Computed values

DFT (PBEsol) predicts that Zn2SiO4 (I-42d) has a softest optical mode frequency at q = 0 (negative if unstable) of 101.2 cm-1, an average lattice thermal conductivity at room temperature of 9.506 W/(m K), a lattice contribution to the thermal conductivity normal to the c axis at room temperature of 9.225 W/(m K), a lattice thermal conductivity parallel to c (300 K) of 10.07 W/(m K) and an isotropic average of the lattice thermal conductivity tensor at room temperature in the absence of isotopic disorder of 9.726 W/(m K).
DFT (PBEsol) predicts that CaMg₂Sb₂ (P3̄m1) (+0.5% strain applied along the [112̄0] axis) has a softest optical mode frequency at q = 0 (negative if unstable) of 77.39 cm-1, an average lattice thermal conductivity at room temperature of 5.141 W/(m K), a lattice contribution to the thermal conductivity normal to the c axis at room temperature of 5.152 W/(m K), a lattice thermal conductivity parallel to c (300 K) of 5.119 W/(m K) and an isotropic average of the lattice thermal conductivity tensor at room temperature in the absence of isotopic disorder of 5.199 W/(m K). In the lab, unstrained CaMg2Sb2 (P-3m1) shows a thermal conductivity of 4.55 W/(m K) (polycrystal, 295 K, laser flash).
SevenNet-l3i5 (machine-learned potential) gives FeMgPt₂ (P4/mmm) (remark: doubtful: it relaxed to a cell whose proportions differ from the given one's by over 8%) a softest optical mode frequency at q = 0 (negative if unstable) of 68.38 cm-1.
hybrid DFT (HSE06) predicts that CGe₃PbSi₃ (Amm2) (biaxially strained by +1.5% in the (010) plane) has a softest optical mode frequency at q = 0 (negative if unstable) of 54.33 cm-1.
hybrid DFT (HSE06) gives AlCaGa₃O₇ (P1) (+1% strain applied along the [010] axis) a softest optical mode frequency at q = 0 (negative if unstable) of 90.50 cm-1.
DFT (r2SCAN) predicts that BeSTe₂Zn₂ (P6₃mc) (biaxially strained by -1.5% in the (112̄0) plane) has a softest optical mode frequency at q = 0 (negative if unstable) of 29.48 cm-1.
MACE-MPA-0 (machine-learned potential) gives ordered ScSb₀.₂P₀.₈ (Immm) a softest optical mode frequency at q = 0 (negative if unstable) of 83.22 cm-1.
HISS gives tetrataenite (FeNi) (strained +3.6% in shear between [001] and [100]) a softest optical mode frequency at q = 0 (negative if unstable) of 241.1 cm-1.